Simulation summary

When ordered In0.5Ga0.25Al0.25As (P-42m, #111) is calculated with PET-OMAD-S (machine-learned potential), the lowest optical phonon at the zone centre (negative if imaginary) is 42.09 cm⁻¹, the mean linear thermal expansion coefficient at 300 K is 3.917 10⁻⁶/K, the mean Grüneisen parameter at 300 K is 0.454, the heat capacity at constant pressure at 300 K is 46.76 J/(mol K) and the entropy at 298.15 K is 71.64 J/(mol K).

When WC-type hafnium monosulfide (HfS) is calculated with PET-OMAD-S (machine-learned potential), the lowest optical phonon at the zone centre (negative if imaginary) is 318.8 cm⁻¹, the mean linear thermal expansion coefficient at 300 K is 7.053 10⁻⁶/K, the mean Grüneisen parameter at 300 K is 1.490, the heat capacity at constant pressure at 300 K is 44.96 J/(mol K) and the entropy at 298.15 K is 53.88 J/(mol K).

When NiAs-type vanadium phosphide (VP) is calculated with PBEsol, the entropy at 298.15 K is 38.90 J/(mol K).

We ran r2SCAN+rVV10, quasi-harmonic to first order, at constant pressure on cesium hexafluorogermanate (Cs2GeF6) (Fm-3m, #225) and found that its heat capacity at constant pressure at 300 K by r2SCAN is 200.7 J/(mol K).

We ran PBEsol, harmonic, at constant volume on ZrBeB (P63/mmc, #194) and found that its harmonic heat capacity at 298 K by PBEsol is 53.1 J/(mol K).

When lithium aluminum disulfide (LiAlS2) (Pna21, #33) is calculated with a learned potential, harmonic, on a structure that the potential relaxed and DFT didn't, the ratio of the lowest phonon gap's upper edge to its lower (1 if there is no gap) by a learned potential is 1.19, the zero-point energy by a learned potential is 55.4 meV per atom and the vibrational entropy at 298 K by a learned potential is 87.2 J/(mol K).

When NaCo4O8 (I4/m, #87) (double counting: following, kelvin: 600) is calculated with PBEsol+DMFT at 600 K, the magnetic ions' share of the states at the poorer edge of the gap by DMFT, taken as 0 if there is no gap or a wide band sets it is 0.0 % and the electronic heat capacity coefficient by DMFT is 100 mJ/(mol K²).

When Zr5Sn3B (P63/mcm, #193) is calculated with PBEsol, quasi-harmonic to first order, at constant pressure, with the electrons' part, if any, the heat capacity at constant pressure at 300 K by PBEsol is 212.4 J/(mol K).

We ran r2SCAN+rVV10, harmonic, at constant volume on Li2ThSb2 (P-3m1) and found that its harmonic heat capacity at 298 K by r2SCAN is 115.5 J/(mol K).

We ran PBEsol on AuCu2 (Fd-3m, #227) and found that its lowest optical phonon at the zone centre (negative if imaginary) is 56.71 cm⁻¹, its mean linear thermal expansion coefficient at 300 K is 17.40 10⁻⁶/K, its mean Grüneisen parameter at 300 K is 2.858, its heat capacity at constant pressure at 300 K is 75.36 J/(mol K) and its entropy at 298.15 K is 119.94 J/(mol K).

We ran PET-OMAD, anharmonic (SCPH), at 300 K (on a structure that the potential relaxed and DFT didn't) on LiAgBr2 (R-3m, #166) (temperature: 300) and found that its volume at 300 K by SCPH in a learned potential is 22.28 Å³ per atom and its vibrational entropy at 300 K by SCPH in a learned potential is 178.0 J/(mol K).

When HfRe2 (Fd-3m, #227) is calculated with PBEsol with the coupling to phonons, the Sommerfeld coefficient γ is 15.80 mJ/(mol K²). In the lab, HfRe2 (P63/mmc) shows a Sommerfeld coefficient of 11.04 mJ/(mol K²).

When rocksalt rubidium bromide (RbBr) (Fm-3m, #225) (at 4.5 GPa) is calculated with PBEsol, the heat capacity at constant pressure at 300 K is 49.58 J/(mol K) and the entropy at 298.15 K is 94.94 J/(mol K). In the lab, RbBr (Fm-3m) at ambient pressure shows a heat capacity of 53 J/(mol K) (298 K) and a standard entropy of 108.3 J/(mol K) (298.2 K, heat capacity integration).

We ran PBEsol on O3-NaRhO2 (R-3m) and found that its mean linear thermal expansion coefficient at 300 K is 11.12 10⁻⁶/K, its mean Grüneisen parameter at 300 K is 1.373, its heat capacity at constant pressure at 300 K is 78.88 J/(mol K) and its entropy at 298.15 K is 70.52 J/(mol K).

When Sb2SiO5 (P21/c, #14) is calculated with a learned potential, harmonic, on a structure that the potential relaxed and DFT didn't, the ratio of the lowest phonon gap's upper edge to its lower (1 if there is no gap) by a learned potential is 1.01, the zero-point energy by a learned potential is 77.7 meV per atom and the vibrational entropy at 298 K by a learned potential is 156.0 J/(mol K).

We ran PBEsol on CsLaS2 (R-3m, #166) and found that its entropy at 298.15 K is 158.68 J/(mol K).